Simulation summary

r2SCAN gives La2HgO4 (C2/m) an electron effective mass of 1.40 m_0.
r2SCAN gives NaCaCuF6 (#163) a theoretical band gap of 2.21 eV.
r²SCAN+U predicts that Ce3AmZr4O14 (#166) has a mean atomic volume of 14.0 Å³/atom.
r²SCAN+rVV10 gives a TaC(100)/cubic CdSe(100) stack (remark: this method failed a lab check: work of separation) a work of separation W_sep of 0.92 J/m².
PET-OMAD-S (machine-learned potential) predicts that cubic Mg2Si (ε_biax = +3% in the (110) plane, all other strains zero) has a lowest optical-branch frequency at the BZ center (negative for an imaginary mode) of 228.7 cm⁻¹.
r²SCAN+U gives Ba2Nb3WO12 (#166) a number of electrons in occupied 2p states per O atom of 4.9 and a centroid of the occupied O 2p PDOS (E_VBM = 0) of -4.10 eV.
HSE06 with spin–orbit coupling gives p-type conduction in Y2Ti2O7 (#36) (remark: The holes are so heavy that they may hop rather than move in bands, which the calculation assumes) a peak relaxation-time-normalized power factor at room temperature of 12 ×10¹⁰ W/(m K² s), a peak relaxation-time-normalized power factor at 600 K of 14 ×10¹⁰ W/(m K² s) and a peak relaxation-time-normalized power factor at 900 K of 13 ×10¹⁰ W/(m K² s).
optB88-vdW gives MgV2Ga4 (#139) an average DOS within approximately ±0.4 eV of the Fermi level of 0.593 states/eV per atom.
r²SCAN with HSE06 band edges gives a vacant As site in Mg2AsN3 (#36) (atomic chemical potentials pinned by the products of host decomposition) (remark: further charges may be stable) a defect formation energy at the valence band maximum (q = -3) of 16.21 eV and a defect formation energy at the valence band maximum (q = -4) of 19.82 eV.
r2SCAN gives LaVO4 (#88) a shear modulus of elasticity of 47.8 GPa, an elastic modulus (E) of 128 GPa, a Poisson ratio (ν) of 0.34, a calculated density of 5.22 g cm⁻³, a bulk modulus of 135 GPa and a universal anisotropy index A^U of 0.61. As measured, LaVO4 (P21/c) has a bulk modulus of 106 GPa (equation of state).
r²SCAN+rVV10 predicts that the Mo0.75W0.25Se2/PtSe2 vdW heterojunction has an interface binding energy of 15.89 meV/Å², a van der Waals gap of 3.495 Å and an interface dipole Δ of -0.047 eV.
r2SCAN gives Gd3IrGa2AlGe2 (#38) a mean atomic volume of 20.0 Å³/atom.
r2SCAN gives BaCaMgTe3 (#63) ((100) in-plane biaxial strain of -3%) an E_strain of 9.579 meV per atom and a half-trace of the in-plane stress tensor (compression negative) of -1.534 GPa.
r²SCAN+rVV10 gives C18H16N2S3 (#15) an average QTAIM charge of C of 0.07 e, an average QTAIM charge of H of 0.06 e, an average QTAIM charge of N of -1.28 e and an average QTAIM charge of S of 0.14 e.
r2SCAN predicts that Ni4Pd5 (I4/mmm) has a d ln μ/d ln V of the magnetic moment μ of 0.58 and a bulk modulus of 181 GPa.
r2SCAN gives Ba2Y(BO3)2Cl (#11) (remark: without LO-TO splitting) a highest phonon wavenumber at q = 0 (without LO–TO splitting) of 1349 cm⁻¹.